Calculated properties

Task: estimate the DFT (r2SCAN) result for Ca1 Pt4 Si2 (#136).
Answer: energy above the convex hull 50 meV atom⁻¹, crystal binding energy relative to isolated atoms 5.80 eV per atom, Fermi-level density of states 0.43 per eV per atom, bare electronic specific heat coefficient γ 7.07 mJ/(mol K²), crystal density 12.69 g/cc and ΔH_f (incl. SOC) -0.896 eV per atom

Task: estimate the DFT (r2SCAN) result for Ca2NiPtZn (Imm2).
Answer: energy above the convex hull 6 meV atom⁻¹, crystal binding energy relative to isolated atoms 3.79 eV per atom, Fermi-level density of states 0.45 per eV per atom, bare electronic specific heat coefficient γ 5.35 mJ/(mol K²), crystal density 6.67 g/cc and ΔH_f (incl. SOC) -0.583 eV per atom

Task: estimate the r2SCAN+U result for Nb1 O9 Sr3 Ti2 (#164).
Answer: energy above the convex hull 0.0 meV atom⁻¹, Fermi-level density of states 0.21 per eV per atom, bare electronic specific heat coefficient γ 7.5 mJ/(mol K²) and crystal density 5.33 g/cc

Task: estimate the DFT (r2SCAN) result for Pd4AuGaP (P4/mmm).
Answer: energy above the convex hull 28 meV atom⁻¹, crystal binding energy relative to isolated atoms 4.20 eV per atom, Fermi-level density of states 0.30 per eV per atom, bare electronic specific heat coefficient γ 4.90 mJ/(mol K²), crystal density 11.26 g/cc and ΔH_f (incl. SOC) -0.482 eV per atom

Q: What does r2SCAN+rVV10 give for CsRb4KBi2 (P-6m2)?
A: The energy above the convex hull is 39 meV atom⁻¹, the crystal binding energy relative to isolated atoms is 1.74 eV per atom, the Fermi-level density of states is 0.03 per eV per atom, the bare electronic specific heat coefficient γ is 0.64 mJ/(mol K²), the crystal density is 3.82 g/cc and the ΔH_f (incl. SOC) is -0.472 eV per atom.

Task: estimate the DFT (r2SCAN) result for Ir1 Mg6 Rh1 Sr2 (#225).
Answer: energy above the convex hull 36 meV atom⁻¹, crystal binding energy relative to isolated atoms 2.90 eV per atom, Fermi-level density of states 0.46 per eV per atom, bare electronic specific heat coefficient γ 10.8 mJ/(mol K²), crystal density 3.97 g/cc and ΔH_f (incl. SOC) -0.250 eV per atom

Task: estimate the DFT (r2SCAN) result for Pt7 Si2 Ti1 (#139).
Answer: energy above the convex hull 9 meV atom⁻¹, crystal binding energy relative to isolated atoms 6.23 eV per atom, Fermi-level density of states 0.25 per eV per atom, bare electronic specific heat coefficient γ 5.9 mJ/(mol K²), crystal density 15.97 g/cc and ΔH_f (incl. SOC) -0.817 eV per atom

Task: estimate the DFT (r2SCAN) result for Ca2 Pd1 Pt3 Sn4 (#115).
Answer: energy above the convex hull 36 meV atom⁻¹, crystal binding energy relative to isolated atoms 4.62 eV per atom, Fermi-level density of states 0.41 per eV per atom, bare electronic specific heat coefficient γ 9.7 mJ/(mol K²), crystal density 9.27 g/cc and ΔH_f (incl. SOC) -0.765 eV per atom

Measurements on NdPt (Pnma) find a formation enthalpy of -208.8 kJ/mol (direct synthesis calorimetry at 1477 K).
Task: estimate the DFT (r2SCAN) result for NdPt (Pnma) (remark: 4f levels left out).
Answer: energy above the convex hull 0.0 meV atom⁻¹, Fermi-level density of states 0.53 per eV per atom, bare electronic specific heat coefficient γ 2.50 mJ/(mol K²), crystal density 11.71 g/cc and ΔH_f (incl. SOC) -1.233 eV per atom

Q: What does DFT (r2SCAN) give for In1 Pd5 Sc3 (#193)?
A: The energy above the convex hull is 60 meV atom⁻¹, the crystal binding energy relative to isolated atoms is 4.73 eV per atom, the Fermi-level density of states is 0.45 per eV per atom, the bare electronic specific heat coefficient γ is 9.54 mJ/(mol K²) and the crystal density is 8.31 g/cc.

Q: What does DFT (r2SCAN) give for Au2 Y3 Zn1 (#123)?
A: The energy above the convex hull is 23 meV atom⁻¹, the crystal binding energy relative to isolated atoms is 4.19 eV per atom, the Fermi-level density of states is 0.57 per eV per atom, the bare electronic specific heat coefficient γ is 8.04 mJ/(mol K²), the crystal density is 8.78 g/cc and the ΔH_f (incl. SOC) is -0.764 eV per atom.

Q: What does DFT (r2SCAN) give for B4 Ca2 Co1 Ir2 Rh2 (#69)?
A: The energy above the convex hull is 79 meV atom⁻¹, the crystal binding energy relative to isolated atoms is 5.94 eV per atom, the Fermi-level density of states is 0.41 per eV per atom, the bare electronic specific heat coefficient γ is 10.6 mJ/(mol K²), the crystal density is 8.93 g/cc and the ΔH_f (incl. SOC) is -0.585 eV per atom.